First-principles data

Calculations on K2Mn(SO4)F3 in P21/c with r2SCAN+U yield an average volume per atom of 15.0 Å³/atom. Experiment gives K2Mn(SO4)F3 (Pbcn) a volume of 15.02 Å³/atom (diffraction).
Calculations on monoclinic TaMg2N3 in C2/c (T = 300 K) with r²SCAN yield a lattice thermal conductivity along the a axis within a single 100 nm grain of 11 W m⁻¹ K⁻¹, a phonon thermal conductivity in the b direction inside one 100 nm grain of 6.0 W m⁻¹ K⁻¹ and a lattice thermal conductivity along the c axis within a single 100 nm grain of 14 W m⁻¹ K⁻¹.
With r2SCAN+rVV10, we obtain for PrOI (001) [P4/nmm] deposited on Ge (100) [Fd-3m] an ideal work of separation of 0.332 J m⁻², a smallest cross-interface atomic separation of 3.79 Å and an interface dipole of -0.0710 eV.
With optPBE-vdW, we obtain for inverse perovskite InTi3N an average volume per atom of 14.9 Å³/atom.
Calculations on rhombohedral RhCr3S6 in R-3 with r2SCAN and HSE06 yield a low-frequency dielectric constant of 15.3.
Calculations on Cu2HgSiSeS2Te in Cm (-1% uniaxial strain along [100]) with r²SCAN yield a lowest zone-center optical phonon frequency (negative if imaginary) of 20.33 cm-1.
Calculations on tetragonal Au4AgPd4 in I4/mmm with r²SCAN yield a spectral width of the indefinite-permittivity range of 0.00 eV and an average interband ε₂ between 800 and 2500 nm of 27.
With r²SCAN, we obtain for phenakite-type BeP2N4 an ω_LO,max of 1244 cm-1.
With r²SCAN, we obtain for Zr30In5BBi18 in P-31m a magnetic moment per atom of 0.00 Bohr magnetons per atom.
With r²SCAN, we obtain for Li8OS3 in I4/mmm an average volume per atom of 13.4 Å³/atom.
With r2SCAN+rVV10, we obtain for Cu2CdSnS4 (001) [I-42m] deposited on PdS2 (001) [Pbca] an ideal work of separation of 0.48 J m⁻², a smallest cross-interface atomic separation of 2.30 Å and an interface dipole of 0.18 eV.
With r²SCAN, we obtain for SbAsO4 in I41/a an electron band mass of 0.56 m0.
Calculations on monoclinic WP2 in C2/m with r²SCAN yield a CIELAB lightness L* of 73, an a* coordinate in CIELAB color space of -3, a b* value of 0.00 and a colour coordinate C* (CIELAB) of 3.
Calculations on tetragonal V2Ba4O8Te (112) in I-42d with r²SCAN yield a surface formation energy of 0.42 J m⁻².
Calculations on orthorhombic AlHoO3 (121) with r2SCAN+rVV10 yield a surface formation energy of 1.98 J m⁻².
With r2SCAN with HSE06 band edges, we obtain for Al at the Si position in monoclinic MgCa2Li4Si2N6 in C2/m (remark: further charges may be stable) a number of unpaired electrons per defect of charge 0 of 1 and a number of unpaired electrons per defect of charge -1 of 0.00.
Calculations on holes in Bi3O3(AsO4) in R3m with HSE06 with spin–orbit coupling yield a thermoelectric power (TEP) at 600 K with doping of 1e+18 per cubic centimetre of 774 uV/K, a thermoelectric power (TEP) at 600 K with doping of 1e+19 per cubic centimetre of 575 uV/K, a thermoelectric power (TEP) at 600 K with doping of 1e+20 per cubic centimetre of 377 uV/K and a thermoelectric power (TEP) at 600 K with doping of 1e+21 per cubic centimetre of 181 uV/K.
Calculations on NaCl (100) [Fm-3m] deposited on Ca2SnO4 (010) [Pbam], fit 2 with r2SCAN+rVV10 yield an ideal work of separation of 0.610 J m⁻², a smallest cross-interface atomic separation of 2.24 Å and an interface dipole of 0.655 eV.
Calculations on conduction electrons in rhombohedral MgGeF6 in R-3 with HSE06 with spin–orbit coupling yield a maximum power factor divided by relaxation time at 300 K of 3.3 ×10¹⁰ W/(m K² s), a maximum power factor divided by relaxation time at 600 K of 9.1 ×10¹⁰ W/(m K² s) and a maximum power factor divided by relaxation time at 900 K of 16 ×10¹⁰ W/(m K² s).
With r²SCAN, we obtain for rhombohedral Au4Mg3Ge in R-3m a Drude plasma energy ħΩ_p of 6.38 eV, an rms Fermi velocity ⟨v_F²⟩^(1/2) of 9.94 ×10⁵ m/s, an interconnect figure of merit ρλ of 12.5 ×10⁻¹⁶ Ω m², a minimum unscreened plasma frequency of 5.91 eV, a maximum Drude plasma frequency of 6.60 eV and a ρλ product along the best axis of 11.7 ×10⁻¹⁶ Ω m².
Calculations on an atomically thin sheet of monoclinic SnVSe4 in C2/m (number of layers: 1) with r2SCAN+D3(BJ) yield a formation energy from the elements of -0.51 eV atom⁻¹.
Calculations on orthorhombic IrRh4Cr in Cmmm with r²SCAN yield a shear modulus of elasticity of 165 GPa, a Young's modulus of 410 GPa, a Poisson's ratio (μ) of 0.24, a D_calc of 13.3 g/cc, a bulk modulus of elasticity of 262 GPa and a universal anisotropy index A^U of 0.34.
With GGA-PBEsol, we obtain for monoclinic Mg2Ge2BiSb3 in C2 (remark: doubtful: the gap is so narrow that the bands may be crossed or inverted) a computed direct gap E_g,dir of 0.031 eV.
Calculations on triclinic Fe4CoBi5O15 in P1 with r2SCAN+U yield an average volume per atom of 12.5 Å³/atom.
With r2SCAN with spin–orbit coupling, we obtain for hexagonal Ga2Th in P6/mmm (remark: The undoped crystal's own electrons and holes change the coefficient by 10 μV/K or more up to 10²¹ per cm³ at 300 K, up to 10²¹ at 600 K and up to 10²¹ at 900 K, and the second set's often at heavier doping and lower temperature too. Those values, of which some even have their sign reversed, hang on the overlap, and on giving electrons and holes the same relaxation time. r2SCAN can close a real gap) a S_a (undoped, 300 K) of -32 uV/K, a S_a (undoped, 600 K) of -47 uV/K, a S_a (undoped, 900 K) of -48 uV/K, a Seebeck tensor component S_cc at 300 K without doping of -51 uV/K, a Seebeck tensor component S_cc at 600 K without doping of -78 uV/K and a Seebeck tensor component S_cc at 900 K without doping of -80 uV/K.
Calculations on monoclinic Na3HBrCl in P21/m with r²SCAN yield a r2SCAN E_g w/o SOC of 3.29 eV.
Calculations on trigonal MoVC in P3m1 with r²SCAN yield an EFG tensor eigenvalue V_zz for V of -1.61 ×10²¹ V/m², an EFG asymmetry parameter η at the V site of 0.00, an unsigned quadrupole coupling constant (QCC) of V of 2.02 MHz, a frequency of the uppermost V NQR line of 0.432 MHz, an EFG tensor eigenvalue V_zz for Mo of -3.02 ×10²¹ V/m² and an EFG asymmetry parameter η at the Mo site of 0.00.
Calculations on Rb2Zn(H2P2O7)2·2H2O in P-1 with r2SCAN shifted to the HSE06 gap yield a refractive index for 589 nm light polarised at an angle of 45° to the a-axis of 1.51, a refractive index at 589 nm for light polarized at 51° to b of 1.53 and a principal index of refraction at λ = 589 nm with vibration direction 25° from c of 1.56.
Calculations on Zr2CoGe in Pmn21 with r²SCAN yield an EFG tensor eigenvalue V_zz for Co of 4.09 ×10²¹ V/m², an EFG asymmetry parameter η at the Co site of 0.60, an unsigned quadrupole coupling constant (QCC) of Co of 41.5 MHz, a frequency of the uppermost Co NQR line of 8.56 MHz, an EFG tensor eigenvalue V_zz for Ge of -3.49 ×10²¹ V/m² and an EFG asymmetry parameter η at the Ge site of 0.88.
Calculations on B on C's site next to a vacancy of Si in 3C-SiC in F-43m with HSE (remark: B_C–v_Si(-1) can rearrange into a lower defect; shallow levels aren't counted) yield a min. stable charge state of -1 e.
Calculations on orthorhombic CuLi2Br3 in Imm2 with r²SCAN yield an electron effective mass m_e* along the a direction of 0.32 m0, an effective electron mass in the c direction of 0.38 m0 and a m_e* along b of 0.39 m0.
Calculations on Cu3TaSe4 (100) [P-43m] deposited on SrBi2Ta2O9 (100) [Cmc21] with r2SCAN+rVV10 yield a smallest cross-interface atomic separation of 2.03 Å.